First-principles data

Crystal; Space group; System; Theory; Remark; Result; experiment
AtCl3; Cmc21; +3.6% shear strain between [100] and [001]; rVV10; doubtful: it relaxed to a cell whose proportions differ from the given one's by over 8%; lowest optical-branch frequency at the BZ center (negative for an imaginary mode) 38.88 cm^-1; -
Sb4Se3; Pnma; at 2 GPa; r2SCAN+D3(BJ); -; lowest optical-branch frequency at the BZ center (negative for an imaginary mode) 18.98 cm^-1; -
AuAgIn3Sn; Pmm2; at 1.5 GPa; HSE; -; lowest optical-branch frequency at the BZ center (negative for an imaginary mode) 49.89 cm^-1; -
Co2RhAl3; Cmmm; -; HSE; -; lowest optical-branch frequency at the BZ center (negative for an imaginary mode) 168.6 cm^-1; -
V2TiWS8; Pmm2; -; r2SCAN+D3(BJ); -; lowest optical-branch frequency at the BZ center (negative for an imaginary mode) 28.99 cm^-1; -
Sr2Pd2Ag; Immm; -; HSE; -; lowest optical-branch frequency at the BZ center (negative for an imaginary mode) 69.54 cm^-1; -
MgHgZn2Te4; P3m1; -3% biaxial strain in the (0001) plane, other dimensions held; HSE; -; lowest optical-branch frequency at the BZ center (negative for an imaginary mode) 23.44 cm^-1; -
Sr4SbTe2Cl; I4/mmm; +2.4% biaxial strain in the (100) plane, other dimensions held; r²SCAN; -; "lowest optical-branch frequency at the BZ center (negative for an imaginary mode) -31.33 cm^-1; direction-averaged optical dielectric constant 5.318; orientationally averaged refractive index in the long-wavelength limit 2.306"; -
InGaAl2N4; P-42m; -; GGA-PBEsol; -; "lowest optical-branch frequency at the BZ center (negative for an imaginary mode) 152.9 cm^-1; average lattice thermal conductivity at room temperature 85.05 W m⁻¹ K⁻¹; in-plane (⊥ c) lattice thermal conductivity at room temperature 92.47 W m⁻¹ K⁻¹; lattice thermal conductivity κL along c at room temperature 70.21 W m⁻¹ K⁻¹; mean phonon thermal conductivity κph at room temperature, excluding phonon-isotope scattering 86.74 W m⁻¹ K⁻¹"; -
RuIr7; Fm-3m; -; GGA-PBEsol; -; lowest optical-branch frequency at the BZ center (negative for an imaginary mode) 110.4 cm^-1; -
ZrMoSe3Te; P3m1; -; rVV10; -; lowest optical-branch frequency at the BZ center (negative for an imaginary mode) 28.35 cm^-1; -
Co7Ni2Cu; P3m1; -; EAM (force field); -; lowest optical-branch frequency at the BZ center (negative for an imaginary mode) 40.84 cm^-1; -
GaAlN2; R3m; +2% biaxial strain in the (10-10) plane, other dimensions held; r²SCAN; -; "lowest optical-branch frequency at the BZ center (negative for an imaginary mode) 117.8 cm^-1; direction-averaged optical dielectric constant 4.927; orientationally averaged refractive index in the long-wavelength limit 2.220"; Al0.5Ga0.5N (alloy, P63mc): electronic permittivity = 4.4 (film, in the basal plane, infrared ellipsometry)
Cs2AlH5; P4/mmm; -; HSE; -; lowest optical-branch frequency at the BZ center (negative for an imaginary mode) 54.32 cm^-1; -
ScClI2; C2/m; -; PET-OMat-S+D3(BJ) (machine-learned potential); -; lowest optical-branch frequency at the BZ center (negative for an imaginary mode) 43.21 cm^-1; -
MnCo2Sn3; Cmmm; -; HSE; doubtful: it relaxed to a cell whose proportions differ from the given one's by over 8%; lowest optical-branch frequency at the BZ center (negative for an imaginary mode) 69.14 cm^-1; -
PtN2O2; R-3m; at 3 GPa; LDA; -; lowest optical-branch frequency at the BZ center (negative for an imaginary mode) 110.9 cm^-1; -
SrPdAg4; P-6m2; -; HSE; -; lowest optical-branch frequency at the BZ center (negative for an imaginary mode) 55.38 cm^-1; -
SiC (silicon carbide); C2/m; -1.2% uniaxial strain along [100]; GGA-PBEsol; -; lowest optical-branch frequency at the BZ center (negative for an imaginary mode) 212.4 cm^-1; -
TlCoCl3 (thallium cobalt trichloride); P63/mmc; -; r²SCAN; doubtful: the cells may be in different spin or electronic states, so their differences needn't come from the stated change; lowest optical-branch frequency at the BZ center (negative for an imaginary mode) -209.7 cm^-1; -
MnIrCoGe; F-43m; at 6 GPa; PET-OMat-S (machine-learned potential); -; lowest optical-branch frequency at the BZ center (negative for an imaginary mode) 174.3 cm^-1; -
CuHg2GaTe4; I-4; -; GGA-PBEsol; -; "lowest optical-branch frequency at the BZ center (negative for an imaginary mode) 28.40 cm^-1; in-plane (⊥ c) lattice thermal conductivity at room temperature 2.035 W m⁻¹ K⁻¹"; -
kotulskite (palladium monotelluride); -; -2.25% uniaxial strain along [0001]; GGA-PBEsol; -; lowest optical-branch frequency at the BZ center (negative for an imaginary mode) 67.92 cm^-1; -
Rh3NiAl6; P3m1; -; GGA-PBEsol; -; lowest optical-branch frequency at the BZ center (negative for an imaginary mode) 83.44 cm^-1; -